Calculated properties

[rev-vdW-DF2] Sr2AuBi (P4/mmm), neutral Au-site vacancy (V_Au), 32-atom host supercell, chemical potentials taken from the elemental phases (remark: doubtful: it includes the strain energy of another functional's geometry): defect formation energy = 0.9 eV
[PBEsol+DMFT] Pb3Nb2SnO9 (P-3m1): largest long-lived d-shell local moment in the paramagnetic state = 0.366 μB, maximum instantaneous local moment of a d shell = 1.499 μB, quasiparticle mass renormalisation = 1.370
[r²SCAN+DMFT at 600 K with a fixed double counting] Mo3Mn (P4/nmm), double counting: fixed, bands: r2scan, kelvin: 600: smaller of the magnetic-ion shares of the valence and conduction band edge states in DMFT, taken as 0 when no gap exists or a wide band sets it = 0.00 %
[r2SCAN] PtAu2 (P-3m1): atomic volume = 17 A^3/atom
[r²SCAN+rVV10 with HSE06 band edges] rhombohedral Ni3Se2 (01-12)/monoclinic SrBiO3 (010) interface (remark: this method failed a lab check: a barrier's change between two metals on one substrate): Schottky barrier height for electrons = 0.544 eV, Schottky barrier height for holes = 0.546 eV
[r2SCAN] BeGeAsP (I212121): Fröhlich coupling constant α for holes = 0.104, h⁺ polaron binding energy = 4.5 meV, effective LO phonon energy ħω_LO = 43 meV
[r2SCAN] WAl4 (Cm), temperature: 300 K: median mean free path of heat carriers = 34 nm, thermal-conductivity-weighted median phonon group velocity = 3.4 km s⁻¹, median τ of heat-carrying phonons = 9.4 ps
[r2SCAN] Mn4Zn3Ga (Im-3m), (110)-oriented surface: γ_surf = 1.4 J/m2
[r²SCAN+rVV10] C14H14O2Se (P-1): ΔHf = -0.1 eV atom⁻¹
[GFN1-xTB (tight binding)] SnGe11 (Pm), neutral Ge vacancy (site 2 of 11), 24-atom cell (remark: doubtful: a label or description may not fit the structure that was computed): electronic density of states near the Fermi level (within about 0.4 eV) = 0.311 states/eV per atom
[r²SCAN + SOC] Fe3Ni4Pt4 (Immm): magnetocrystalline anisotropy coefficient = 5.13 MJ/m³, magnetic anisotropy energy (MAE) = 0.65 meV per magnetic atom, magnetocrystalline anisotropy field μ₀H_A = 11 T, magnetic hardness parameter κ = 2.19, BH_max limit = 268 kJ/m³, spin-only saturation magnetization μ₀M_s = 1.16 T
[r2SCAN] WPt2Au (P4/mmm): bulk resistivity times mean free path along the axis where the product is largest = 12.1 ×10⁻¹⁶ Ω m²
[r²SCAN+rVV10] Cmcm YGe(001) on Pmc21 InGaN2(010) [wurtzite (10-10)] (remark: this method failed a lab check: work of separation): work of interfacial separation = 2.64 J/m2
[r²SCAN+rVV10] orthorhombic BiInO3 (010) on top of monoclinic BaBiO3 (111), lattice match 2: work of interfacial separation = 1.46 J/m2, shortest interatomic distance across the interface = 2.16 angstrom, interfacial dipole energy = 0.880 eV
[r2SCAN] ordered BaMg2Ga1.5Al0.5 (P-4m2): real part ε1 of the complex permittivity for 633 nm light = 0.79, absorptive part ε2 of the complex permittivity for 633 nm light = 14
[r2SCAN] glassy Ga40O60, Al replacing Ga (Al_Ga), site-averaged (remark: the same calculation in HSE06 failed its lab check; a learned potential made the glass): donor level (+1/0) above Ev = -0.05 eV
[r2SCAN] ordered Cd0.5Hg0.25Zn0.25Se (Cm) (remark: without LO-TO splitting): highest phonon wavenumber at q = 0 (without LO–TO splitting) = 205 cm⁻¹
[r2SCAN] Ni3Pd13 (Amm2): ΔHf = 0.0 eV atom⁻¹
[PBEsol] FrLi3S2 (P-3m1): atomic volume = 32 A^3/atom
[r²SCAN+rVV10] Fm-3m Cs2PtCl6(111) on P63/mmc MoTe2(0001): work of interfacial separation = 0.27 J/m2, shortest interatomic distance across the interface = 3.87 angstrom, interfacial dipole energy = -0.22 eV
[r2SCAN] Ba2TaVS6 (C2/m): conduction-band density-of-states effective mass = 1.9 mₑ, effective density of states at the conduction band edge at 300 K = 6.6e+19 cm^-3, energy distance to the next-lowest conduction band with the same spin orientation = 0.19 eV, effective mass of a hole (m*h) = 2.0 mₑ, effective hole mass for density of states calculations = 1.8 mₑ, Nv at 300 K = 5.8e+19 cm^-3
[r2SCAN] KHAs2O6 (P21/c): energy above the hull (EAH) = 0.0 meV atom⁻¹, E_coh = 4.06 eV atom⁻¹, crystallographic density Dx = 3.53 g/cm3
[r²SCAN+rVV10] Ba2Pd5Sb4 (Fmmm): ratio of absorption cross-section to particle volume for a small sphere suspended in water at wavelengths of 400 to 700 nm = 21 μm²/μm³, ratio of absorption cross-section to particle volume for a small sphere suspended in water at wavelengths of 700 to 1350 nm = 7.9 μm²/μm³
[SevenNet-0 (machine-learned potential)] BaCdH2O2F2 (Pm) (remark: without LO-TO splitting): highest phonon wavenumber at q = 0 (without LO–TO splitting) = 3457 cm⁻¹
[r²SCAN+rVV10 shifted to the HSE06 gap] RbGeCl2F (P21/m): refractive index n (λ → ∞) = 1.67, high-frequency dielectric constant = 2.78, index of refraction at 589 nm = 1.70, static electronic birefringence = 0.154, double refraction for 589 nm light = 0.176, Abbe number = 29
[r²SCAN+rVV10] Sr3Au2As4 (C2/m): Bader volume averaged over Sr sites = 19.2 Å^3, Bader volume averaged over Au sites = 27.4 Å^3, Bader volume averaged over As sites = 28.1 Å^3
[r²SCAN+rVV10 shifted to the HSE06 gap] K2UO2Br4 (C2/m): refractive index n (λ → ∞) = 1.79, high-frequency dielectric constant = 3.21, index of refraction at 589 nm = 1.84, static electronic birefringence = 0.087, double refraction for 589 nm light = 0.127, Abbe number = 20
[GFN1-xTB (tight binding)] 3R-MoSe2, uniaxially strained by +2% along [0001] (remark: doubtful: it relaxed to a cell whose proportions differ from the given one's by over 8%): calculated bandgap energy = 1.0 eV [experiment: MoSe2 (R3m): optical gap = 1.54 eV (nanostructure, 1 layer, photoluminescence)]
[r²SCAN with HSE06 band edges] AgBiF4 (P4/mmm), S replacing F (S_F): unpaired electron count at charge 0 = 1, unpaired electron count at charge -1 = 0.00
[r2SCAN] Ba2MgAg4Ge3 (P-4m2): size of the Mg NMR quadrupolar coupling CQ = 5.93 MHz, frequency of the uppermost Mg NQR line = 1.78 MHz
[r²SCAN+U] FePa2GeO8 (Cmmm): c-axis electron effective mass = 4.3 mₑ, me* along a = 5.0 mₑ
[r2SCAN] Ag3GaAl3 (P63/m): plasma frequency = 5.64 eV, square root of the mean-square Fermi velocity = 7.42 ×10⁵ m/s, bulk resistivity × electron mean free path = 12.5 ×10⁻¹⁶ Ω m², lowest Drude plasma frequency = 4.94 eV, maximum Drude plasma frequency = 6.84 eV, resistivity–mean free path product along the best axis = 9.37 ×10⁻¹⁶ Ω m²